{"compound": "Y3Ir2Zn", "space_group": "P4/mmm", "method": "LDA", "mean atomic volume [Å3/atom]": 20}
{"compound": "K2ScV3F12", "space_group": "R-3m", "method": "r²SCAN+U", "mean atomic volume [Å3/atom]": 16}
{"compound": "Cd3ZnS3Te", "space_group": "P3m1", "system": "+1% uniaxial strain along [11-20]", "method": "SevenNet-0+D3(BJ) (machine-learned potential)", "mean atomic volume [Å3/atom]": 26}
{"compound": "CoRu3As8", "space_group": "P2/m", "method": "r2SCAN", "mean atomic volume [Å3/atom]": 17}
{"compound": "BiTeSe", "space_group": "C2/m", "method": "r2SCAN", "mean atomic volume [Å3/atom]": 34}
{"compound": "LiLaGe", "space_group": "P-62m", "method": "r2SCAN", "mean atomic volume [Å3/atom]": 24}
{"compound": "C16H20CoN14", "space_group": "P-1", "method": "r²SCAN+rVV10", "mean atomic volume [Å3/atom]": 9}
{"compound": "KRbMg3GeP4", "space_group": "P2", "method": "PBEsol", "mean atomic volume [Å3/atom]": 25}
{"compound": "Hf3WCo2Ge3", "space_group": "Amm2", "method": "r2SCAN", "mean atomic volume [Å3/atom]": 16}
{"compound": "Na2ZnZrSe4", "space_group": "Cm", "method": "r²SCAN+rVV10", "mean atomic volume [Å3/atom]": 23}
{"compound": "CaCo2Ga2", "space_group": "I4/mmm", "method": "r2SCAN", "mean atomic volume [Å3/atom]": 17}
{"compound": "BaAl2In2O7", "space_group": "P6_3/m", "system": "P = 4.5 GPa", "method": "AM05", "mean atomic volume [Å3/atom]": 14}
{"compound": "Rb2PbNiF6", "space_group": "Fm-3m", "method": "r²SCAN+U", "mean atomic volume [Å3/atom]": 17}
{"compound": "CaGe2O5", "space_group": "P-1", "system": "+3% biaxial strain in the (010) plane", "measured": "unstrained CaGe2O5 (P-1): volume 11.35 Å³/atom (diffraction)", "method": "PET-MAD-S 1.6 (machine-learned potential)", "mean atomic volume [Å3/atom]": 12}
{"compound": "GaIn3As3Sb", "space_group": "P3m1", "method": "r2SCAN", "mean atomic volume [Å3/atom]": 29}
{"compound": "PtTeCl2", "space_group": "P-1", "method": "r²SCAN+rVV10", "mean atomic volume [Å3/atom]": 24}